Laboratory data

composition & method & unit cell volume [Å³] \\
\hline
Cr2O3 (corundum, R-3c, hexagonal axes, 30 atoms per cell) & experiment & 289.1 \\
Ba2PrCu3O7 (Pmmm, Z = 1, diffraction) & experiment & 177.2 \\
LiAl5O8 (spinel type, ordered, P4332, Z = 4) & experiment & 494.5 \\
Al4C3 (R-3m, hexagonal axes, 21 atoms per cell, X-ray diffraction) & experiment & 241.1 \\
Hf (α, hcp, P63/mmc, 2 atoms per cell, 298 K) & experiment & 45.28 \\
NdVO4 (I41/amd, Z = 4, powder) & experiment & 345.9 \\
Mg3Gd (BiF3 type, Fm-3m, Z = 4) & experiment & 393.2 \\
WCl6 (β, P-3m1, Z = 3) & experiment & 545.9 \\
PrMn2Ge2 (ThCr2Si2 type, I4/mmm, 10 atoms per cell, powder, X-ray diffraction) & experiment & 184.8 \\
C4H5O2 (P21/c, Z = 4, 293 K, diffraction) & experiment & 412.9 \\
LaB2C2 (P4/mbm, Z = 2, diffraction) & experiment & 115.5 \\
Cu3Au (Pm-3m, 4 atoms per cell, polycrystal, X-ray diffraction) & experiment & 52.55 \\
InSn2I5 (I4/mcm, Z = 4, crystal structure refinement) & experiment & 1183 \\
C6H2I2OS2 (P-1, 26 atoms per cell, 300 K, diffraction) & experiment & 461.7 \\
Nb2Se (C2/m, 24 atoms per cell, diffraction) & experiment & 444.3 \\
Nb3CoS6 (P6322, Z = 2, single crystal, 293 K, single-crystal X-ray diffraction) & experiment & 345.1 \\